Sc-Ga compound ScGa2 in No. 191 | BEEF-vdW | volume per atom 18 Å³/atom; vs experiment: ScGa2 (Imma): volume 18.06 Å³/atom (diffraction)
Ca-Al-Sn compound Ca3Al2Sn4 in No. 12 | r2SCAN meta-GGA | spectral reflectance R(λ) at 450 nm 57 % | spectral reflectance R(λ) at 550 nm 54 % | spectral reflectance R(λ) at 633 nm 53 % | spectral reflectance R(λ) at 650 nm 53 %